DFT results

Sc$_2$ZnSn$_2$ [P4/mbm, #127]
functional: r2SCAN
cell volume per atom: 22.0 Å³ per atom

Co6RhPt [P4/mmm]
functional: r2SCAN
cell volume per atom: 12.1 Å³ per atom

Hf$_6$RhAl$_2$ [P$\bar{6}$2m, #189]
functional: r2SCAN
cell volume per atom: 19.9 Å³ per atom

BiGeF$_5$ [P1, #1]
functional: r2SCAN
cell volume per atom: 16.1 Å³ per atom

Ga$_4$NP$_2$As [R3m, #160], at 6 GPa
functional: LDA
cell volume per atom: 17.1 Å³ per atom

C26H17I2NO4 [P-1]
functional: SevenNet-l3i5+D3(BJ) (machine-learned potential)
cell volume per atom: 11.4 Å³ per atom

Ta4Pt [R-3m]
functional: r2SCAN
cell volume per atom: 17.3 Å³ per atom

Li$_2$BaTe$_2$ [P$\bar{3}$m1, #164]
functional: LDA
cell volume per atom: 29.1 Å³ per atom

SrCa(O$_2$)$_2$ [C2/m, #12]
functional: r2SCAN
cell volume per atom: 13.0 Å³ per atom

Nb$_2$Co$_3$Pt$_4$ [C2/m, #12]
functional: r2SCAN
cell volume per atom: 14.4 Å³ per atom

AlAmO$_3$ [I4/mcm, #140]
functional: r2SCAN
cell volume per atom: 10.6 Å³ per atom

Ni$_5$Ga$_4$Al [P4/mmm, #123]
functional: r2SCAN
cell volume per atom: 11.9 Å³ per atom

Cs$_2$NaTi$_3$F$_{12}$ [R$\bar{3}$m, #166]
functional: r²SCAN+U
cell volume per atom: 17.0 Å³ per atom

Sc2IrCu [Immm]
functional: PET-OMat-S (machine-learned potential)
cell volume per atom: 17.0 Å³ per atom

Mn3Ni24Ge5 [P4/mmm]
functional: r2SCAN
cell volume per atom: 11.1 Å³ per atom

FeBr$_2$ [P$\bar{3}$m1, #164]
functional: r2SCAN
cell volume per atom: 26.5 Å³ per atom
observed: volume = 25.63 Å³/atom (293 K, diffraction)

Cs2CdGe3Se8 [P212121]
functional: BLYP
remark: it relaxed far from the starting structure
cell volume per atom: 40.0 Å³ per atom
observed: volume = 31.10 Å³/atom (293 K, diffraction)

SnO$_2$ [Ibam, #72]
functional: r²SCAN+D3(BJ)
cell volume per atom: 16.9 Å³ per atom
observed: SnO2 (P42/mnm): volume = 11.91 Å³/atom (diffraction)

Pt$_2$TaAl [P4/mmm, #123]
functional: r2SCAN
cell volume per atom: 15.2 Å³ per atom

WMo2O8 [P-3m1], +1.5% biaxial strain in the (0001) plane
functional: vdW-DF-cx
remark: doubtful: it relaxed to a cell whose proportions differ from the given one's by over 8%
cell volume per atom: 14.1 Å³ per atom

LaIrF$_7$ [P2$_1$/c, #14]
functional: r2SCAN
cell volume per atom: 15.9 Å³ per atom

Pb$_2$O$_3$ [P2$_1$/c, #14]
functional: SCAN
cell volume per atom: 15.5 Å³ per atom
observed: volume = 15.28 Å³/atom (diffraction)

NbSe$_2$H [R3m, #160]
functional: HSE06+D3(BJ)
cell volume per atom: 15.6 Å³ per atom

Cs$_2$KNaH$_4$ [P2/m, #10]
functional: r2SCAN
cell volume per atom: 24.7 Å³ per atom

trirutile-type MgTa$_2$O$_6$, -1.5% biaxial strain in the (001) plane
functional: HSE06
cell volume per atom: 11.1 Å³ per atom
observed: unstrained MgTa2O6 (P42/mnm): volume = 11.38 Å³/atom (diffraction)

La$_2$Rh$_2$AlSi [P4mm, #99]
functional: TM
cell volume per atom: 21.5 Å³ per atom

CuInGeSe$_4$ [I$\bar{4}$, #82]
functional: r²SCAN+rVV10
cell volume per atom: 25.1 Å³ per atom

CaMnO$_3$ [Pnma, #62]
functional: r2SCAN
cell volume per atom: 10.2 Å³ per atom

BaCa$_2$Ga$_4$ [Immm, #71]
functional: vdW-DF2
cell volume per atom: 30.3 Å³ per atom

Cu$_2$NiO$_3$ [C2/c, #15]
functional: r²SCAN+U
cell volume per atom: 9.7 Å³ per atom

K$_6$Na$_6$BiSb$_3$ [Cm, #8]
functional: PET-MAD-S 1.6 (machine-learned potential)
cell volume per atom: 36.2 Å³ per atom

Zr$_8$OsRu [P$\bar{1}$, #2]
functional: PET-OMat-S (machine-learned potential)
cell volume per atom: 20.8 Å³ per atom